Computed values

1. BiNa₃O₄ [P2/c, #13], 300 K: r²SCAN median MFP of heat-carrying phonons 22 nm, median group velocity vg of the heat carriers 2.7 km/s, median phonon scattering time for heat-carrying modes 8.2 ps
2. cubic CoAl(111) on orthorhombic CsO(011): r2SCAN+rVV10 (remark: this method failed a lab check: work of separation) work of separation 0.45 J/m²
3. CdZnSSe [Pm], (010) surface, 10.1 Å film: r²SCAN calculated band gap 2.22 eV [observed: Cd0.5Zn0.5S0.5Se0.5 (wurtzite, P63mc): band gap = 2.43 eV (film, 300 K, optical transmission)]
4. LaCaSrSbO₆ [Pc, #7], 300 K: r²SCAN single-grain lattice thermal conductivity κl (a axis, 100 nm grain) 2.2 W/(m K), lattice thermal conductivity along the b axis within a single 100 nm grain 2.0 W/(m K), κL along c in a single 100 nm grain 2.3 W/(m K)
5. C₁₀H₁₀Cl₂HgN₆O₂ [P-1, #2]: r2SCAN+rVV10 second-order elastic constant C45 -6.5 GPa, second-order elastic constant C46 0.9 GPa, second-order elastic constant C56 -1.3 GPa
6. Cd2Sn2SbP3 [C2]: perturbation theory (r2SCAN) electronic dielectric constant supplied to AMSET 12.5
7. Al₄Ni₄Ca₃ [I-43m, #217]: r²SCAN shear modulus G 40.3 GPa, Young's modulus (Y) 104 GPa, Poisson's coefficient ν 0.29, density ρ 3.84 g/cc, bulk modulus 81.3 GPa, universal anisotropy factor AU 0.03
8. SnAu₂Sr₅ [I4/mcm, #140]: r²SCAN magnetization 0.011 T, spin polarization P at the Fermi energy -2 %
9. rhombohedral perovskite GaLaO₃: DD-RSH-CAM calculated band gap 6.52 eV [observed: GaLaO3 (orthorhombic perovskite, Pnma): band gap = 4.4 eV]
10. PtMo₃Se₈ [R-3, #148]: r²SCAN softest optical mode frequency at q = 0 (negative if unstable) 95.34 cm⁻¹
11. ZnRh₄Hf₂Mg [R-3m, #166]: r²SCAN K0 185 GPa
12. CrMnGdSrO₆ [P2₁, #4], (11-2)-oriented surface: r2SCAN+U γ_surf 1.43 J/m²